Computed values

Task: estimate the PET-OMAD-S (machine-learned potential) result for Ti3Sn (Pm-3n).
Answer: min. optical phonon freq. at Γ (imag. as negative) 89.97 1/cm, linear CTE α<sub>avg</sub> (300 K) 11.46 ppm/K, Gruneisen gamma at 300 K 1.666, isobaric heat capacity at 300 K 96.00 J/(mol K) and entropy at 298.15 K 130.44 J/(mol K)

Task: estimate the DFT-PBEsol result for ScInN<sub>2</sub> (No. 10).
Answer: min. optical phonon freq. at Γ (imag. as negative) 109.7 1/cm, average electronic part of the relative permittivity 9.407, linear CTE α<sub>avg</sub> (300 K) 9.461 ppm/K, Gruneisen gamma at 300 K 1.965, isobaric heat capacity at 300 K 82.24 J/(mol K) and entropy at 298.15 K 82.48 J/(mol K)

Q: What does DFT-PBEsol give for RhAl<sub>3</sub> (No. 63)?
A: The min. optical phonon freq. at Γ (imag. as negative) is 126.3 1/cm, the linear CTE α<sub>avg</sub> (300 K) is 12.84 ppm/K, the Gruneisen gamma at 300 K is 2.043, the isobaric heat capacity at 300 K is 92.48 J/(mol K) and the entropy at 298.15 K is 105.44 J/(mol K).

Q: What does DFT (r2SCAN) give for B<sub>2</sub>CS (No. 122)?
A: The min. optical phonon freq. at Γ (imag. as negative) is 403.5 1/cm, the linear CTE α<sub>avg</sub> (300 K) is 3.355 ppm/K, the linear thermal expansion coefficient perpendicular to the c axis at 300 K is 3.792 ppm/K, the c-axis coefficient of thermal expansion (CTE) at 300 K is 2.481 ppm/K, the Gruneisen gamma at 300 K is 0.939 and the isobaric heat capacity at 300 K is 50.20 J/(mol K).

Q: What does DFT (r2SCAN) give for Ti<sub>2</sub>MoPd (No. 225)?
A: The min. optical phonon freq. at Γ (imag. as negative) is 197.4 1/cm, the linear CTE α<sub>avg</sub> (300 K) is 7.703 ppm/K, the Gruneisen gamma at 300 K is 1.692, the isobaric heat capacity at 300 K is 94.72 J/(mol K) and the entropy at 298.15 K is 115.08 J/(mol K).

Task: estimate the DFT-PBEsol result for PtAg3 (P4/mmm).
Answer: min. optical phonon freq. at Γ (imag. as negative) 75.82 1/cm, linear CTE α<sub>avg</sub> (300 K) 13.75 ppm/K, Gruneisen gamma at 300 K 2.456, isobaric heat capacity at 300 K 100.84 J/(mol K) and entropy at 298.15 K 162.24 J/(mol K)

Q: What does PET-OMAD-S (machine-learned potential) give for HfTaB4 (P6/mmm)?
A: The min. optical phonon freq. at Γ (imag. as negative) is 136.1 1/cm, the linear CTE α<sub>avg</sub> (300 K) is 8.078 ppm/K, the Gruneisen gamma at 300 K is 1.982, the isobaric heat capacity at 300 K is 101.46 J/(mol K) and the entropy at 298.15 K is 93.60 J/(mol K).

In the lab, FeSe2 (Pnnm) shows a heat capacity of 72.9 J/(mol K) (298 K) and a standard entropy of 86.91 J/(mol K) (298.15 K, evaluated compilation).
Q: What does DFT-PBEsol give for marcasite-type FeSe2 (Pnnm)?
A: The min. optical phonon freq. at Γ (imag. as negative) is 149.5 1/cm, the linear CTE α<sub>avg</sub> (300 K) is 8.491 ppm/K, the Gruneisen gamma at 300 K is 1.511, the isobaric heat capacity at 300 K is 68.25 J/(mol K) and the entropy at 298.15 K is 76.53 J/(mol K).

Q: What does PET-OMAD-S (machine-learned potential) give for WGeSi (No. 107)?
A: The min. optical phonon freq. at Γ (imag. as negative) is 183.7 1/cm, the linear CTE α<sub>avg</sub> (300 K) is 7.825 ppm/K, the linear thermal expansion coefficient perpendicular to the c axis at 300 K is 7.673 ppm/K, the c-axis coefficient of thermal expansion (CTE) at 300 K is 8.131 ppm/K, the Gruneisen gamma at 300 K is 1.769 and the isobaric heat capacity at 300 K is 68.40 J/(mol K).

Task: estimate the DFT-PBEsol result for Ta<sub>2</sub>W (No. 139).
Answer: min. optical phonon freq. at Γ (imag. as negative) 149.5 1/cm, linear CTE α<sub>avg</sub> (300 K) 5.644 ppm/K, Gruneisen gamma at 300 K 1.685, isobaric heat capacity at 300 K 74.46 J/(mol K) and entropy at 298.15 K 109.89 J/(mol K)

Q: What does DFT-PBEsol give for HfZrB<sub>4</sub> (No. 191)?
A: The min. optical phonon freq. at Γ (imag. as negative) is 187.2 1/cm, the linear CTE α<sub>avg</sub> (300 K) is 4.675 ppm/K, the linear thermal expansion coefficient perpendicular to the c axis at 300 K is 4.024 ppm/K, the c-axis coefficient of thermal expansion (CTE) at 300 K is 5.976 ppm/K, the Gruneisen gamma at 300 K is 1.349 and the isobaric heat capacity at 300 K is 96.42 J/(mol K).

Q: What does DFT (r2SCAN) give for GeSi3O8 (Cmmm)?
A: The min. optical phonon freq. at Γ (imag. as negative) is 216.2 1/cm, the linear CTE α<sub>avg</sub> (300 K) is 4.170 ppm/K, the Gruneisen gamma at 300 K is 1.235, the isobaric heat capacity at 300 K is 174.5 J/(mol K) and the entropy at 298.15 K is 107.66 J/(mol K).

Task: estimate the DFT-PBEsol result for ScNb2B6 (P6/mmm).
Answer: min. optical phonon freq. at Γ (imag. as negative) 239.5 1/cm, linear CTE α<sub>avg</sub> (300 K) 5.018 ppm/K, Gruneisen gamma at 300 K 1.442, isobaric heat capacity at 300 K 141.39 J/(mol K) and entropy at 298.15 K 100.44 J/(mol K)

Task: estimate the DFT-PBEsol result for SrMg3O4 (Cmmm).
Answer: min. optical phonon freq. at Γ (imag. as negative) 134.3 1/cm, linear CTE α<sub>avg</sub> (300 K) 16.61 ppm/K, Gruneisen gamma at 300 K 2.209, isobaric heat capacity at 300 K 168.64 J/(mol K) and entropy at 298.15 K 159.20 J/(mol K)

Q: What does PET-OMAD-S (machine-learned potential) give for Ti<sub>6</sub>PdPb (No. 200)?
A: The min. optical phonon freq. at Γ (imag. as negative) is 102.9 1/cm, the linear CTE α<sub>avg</sub> (300 K) is 12.50 ppm/K, the Gruneisen gamma at 300 K is 1.944, the isobaric heat capacity at 300 K is 192.88 J/(mol K) and the entropy at 298.15 K is 266.88 J/(mol K).

Task: estimate the PET-OMAD-S (machine-learned potential) result for Ba<sub>2</sub>CuO<sub>2</sub>F (No. 166).
Answer: min. optical phonon freq. at Γ (imag. as negative) 45.57 1/cm, linear CTE α<sub>avg</sub> (300 K) 12.55 ppm/K, Gruneisen gamma at 300 K 1.079, isobaric heat capacity at 300 K 135.18 J/(mol K) and entropy at 298.15 K 205.98 J/(mol K)

Task: estimate the DFT (r2SCAN) result for Ti3Ga (Pm-3n).
Answer: min. optical phonon freq. at Γ (imag. as negative) 138.5 1/cm, linear CTE α<sub>avg</sub> (300 K) 9.428 ppm/K, Gruneisen gamma at 300 K 1.414, isobaric heat capacity at 300 K 97.36 J/(mol K) and entropy at 298.15 K 120.48 J/(mol K)

Measurements on HfO2 (P21/c) at ambient pressure find a heat capacity of 60.3 J/(mol K) (298.15 K, evaluated compilation). Measurements on HfO2 (monoclinic, P21/c) at ambient pressure find a linear thermal expansion coefficient of 6.5 10⁻⁶/K (273 to 673 K) and a standard entropy of 59.4 J/(mol K) (298 K).
Q: What does DFT (r2SCAN) give for monoclinic HfO2 (P21/c) (at 4 GPa)?
A: The min. optical phonon freq. at Γ (imag. as negative) is 135.2 1/cm, the linear CTE α<sub>avg</sub> (300 K) is 5.155 ppm/K, the Gruneisen gamma at 300 K is 1.016, the isobaric heat capacity at 300 K is 55.62 J/(mol K) and the entropy at 298.15 K is 52.86 J/(mol K).

Q: What does DFT-PBEsol give for Y<sub>2</sub>ZrP<sub>3</sub> (No. 139)?
A: The min. optical phonon freq. at Γ (imag. as negative) is 103.5 1/cm, the linear CTE α<sub>avg</sub> (300 K) is 8.668 ppm/K, the Gruneisen gamma at 300 K is 1.522, the isobaric heat capacity at 300 K is 137.82 J/(mol K) and the entropy at 298.15 K is 166.80 J/(mol K).

Q: What does PET-OMAD-S (machine-learned potential) give for Ca<sub>3</sub>Se<sub>2</sub>Te (No. 164)?
A: The min. optical phonon freq. at Γ (imag. as negative) is 82.55 1/cm, the linear CTE α<sub>avg</sub> (300 K) is 17.09 ppm/K, the linear thermal expansion coefficient perpendicular to the c axis at 300 K is 23.73 ppm/K, the c-axis coefficient of thermal expansion (CTE) at 300 K is 3.826 ppm/K, the Gruneisen gamma at 300 K is 1.584 and the isobaric heat capacity at 300 K is 147.12 J/(mol K).

Task: estimate the DFT (r2SCAN) result for PdAs2 (C2/c).
Answer: min. optical phonon freq. at Γ (imag. as negative) 81.74 1/cm, linear CTE α<sub>avg</sub> (300 K) 5.577 ppm/K, Gruneisen gamma at 300 K 0.625, isobaric heat capacity at 300 K 69.93 J/(mol K) and entropy at 298.15 K 96.57 J/(mol K)

Task: estimate the DFT-PBEsol result for La<sub>2</sub>CaTiO<sub>6</sub> (No. 148).
Answer: min. optical phonon freq. at Γ (imag. as negative) 59.04 1/cm, linear CTE α<sub>avg</sub> (300 K) 2.990 ppm/K, Gruneisen gamma at 300 K 0.429, isobaric heat capacity at 300 K 204.5 J/(mol K) and entropy at 298.15 K 237.1 J/(mol K)

Q: What does PET-OMAD-S (machine-learned potential) give for IrPt<sub>2</sub> (No. 164)?
A: The min. optical phonon freq. at Γ (imag. as negative) is 85.75 1/cm, the linear CTE α<sub>avg</sub> (300 K) is 5.510 ppm/K, the linear thermal expansion coefficient perpendicular to the c axis at 300 K is 4.247 ppm/K, the c-axis coefficient of thermal expansion (CTE) at 300 K is 8.037 ppm/K, the Gruneisen gamma at 300 K is 1.773 and the isobaric heat capacity at 300 K is 72.93 J/(mol K).

Task: estimate the PET-OMAD-S (machine-learned potential) result for HfRuAl<sub>2</sub> (No. 216).
Answer: min. optical phonon freq. at Γ (imag. as negative) 133.9 1/cm, linear CTE α<sub>avg</sub> (300 K) 12.41 ppm/K, Gruneisen gamma at 300 K 2.327, isobaric heat capacity at 300 K 93.84 J/(mol K) and entropy at 298.15 K 127.36 J/(mol K)